DFT results

Compound & Symmetry & Theory & Remark & Formation energy [eV per atom] & experimental value \\
\hline
Tc$_{4}$As$_{3}$ & Pnma & r2SCAN & - & -0.02 & - \\
CaNi$_{2}$Ge$_{2}$ & I4/mmm & WC & doubtful: it includes the strain energy of another functional's geometry & -0.59 & - \\
MgCd$_{4}$Se$_{2}$Te$_{3}$ & R3m & LDA & doubtful: it includes the strain energy of another functional's geometry & -0.48 & - \\
LiPtH & P4/mmm & PBEsol & - & -0.45 & - \\
UPd2K2Te4 & C2/m & r2SCAN+rVV10 & - & -0.90 & - \\
IrP$_{3}$O$_{9}$ & Cc & r2SCAN & - & -1.93 & - \\
Ni$_{5}$Zn$_{4}$Ga & P4/mmm & r2SCAN & - & -0.28 & - \\
RbInO & C2/m & r2SCAN+rVV10 & - & -1.27 & - \\
Na$_{2}$BeB$_{2}$O$_{5}$ & C2/c & r2SCAN & - & -2.56 & - \\
BaYLiTe$_{3}$ & P2$_{1}$/m & MACE-MPA-0 (machine-learned potential) & - & -1.50 & - \\
Hf5As4 & I4/m & HSE06 & doubtful: it includes the strain energy of another functional's geometry & -0.89 & - \\
AgCO$_{2}$N$_{3}$ & Pbcm & r2SCAN & - & 0.18 & - \\
Zr$_{4}$NiGa$_{3}$ & Pmm2 & r2SCAN & - & -0.60 & - \\
Y$_{2}$OsPt$_{3}$Si$_{4}$ & P$\bar{4}$m2 & r2SCAN+rVV10 & - & -1.11 & - \\
MnPb$_{2}$ & I4/mcm & MACE-MPA-0 (machine-learned potential) & not the ground state & 0.21 & - \\
Fe$_{2}$O$_{5}$ & C2/m & LDA & not the ground state; doubtful: it includes the strain energy of another functional's geometry & -1.20 & - \\
Cs3ThF7 & Cm & r2SCAN & - & -3.67 & - \\
Ti$_{8}$NbMo$_{2}$ & C2/m & r2SCAN & - & 0.00 & - \\
2H-MoSe2 & P63/mmc & optB86b-vdW & - & -0.68 & formation enthalpy -234.4 kJ/mol (298 K, fluorine combustion calorimetry) \\
silver thioaluminate & C2/c & LDA & - & -0.76 & - \\
V$_{3}$Te$_{2}$ & I4/mmm & r2SCAN+rVV10 & - & -0.26 & - \\
zinc orthosilicate-I & - & r2SCAN-L & doubtful: it includes the strain energy of another functional's geometry & -2.15 & formation enthalpy -1643 kJ/mol, or -2.433 eV/atom (298 K, Kubaschewski's thermochemical tables) \\
Rb$_{2}$U$_{3}$MoO$_{12}$ & C2/m & r2SCAN+U & - & -2.84 & - \\
La3AuN3 & P4/mmm & BEEF-vdW & - & -1.16 & - \\
AuCuInGaTe$_{2}$Se$_{2}$ & P1 & HSE06 & - & -0.44 & - \\
ScRh$_{2}$Ni & P4/mmm & r2SCAN+rVV10 & - & -0.56 & - \\
Tl2PdHgI6 & C2/m & r2SCAN & - & -0.62 & - \\
TaNb3W2C3 & P3m1 & HSE06 & doubtful: it includes the strain energy of another functional's geometry & -0.49 & - \\
Ce$_{4}$Mg$_{7}$Ge$_{6}$ & C2/m & r2SCAN & - & -0.62 & - \\
Rb$_{2}$BaHg$_{2}$S$_{4}$ & C2/m & r2SCAN+rVV10 & - & -1.14 & - \\
Au$_{2}$In$_{2}$Sn & P6$_{3}$/mmc & r2SCAN & - & -0.23 & - \\
Sc$_{4}$CoNi$_{2}$ & I4/mmm & r2SCAN & - & -0.35 & - \\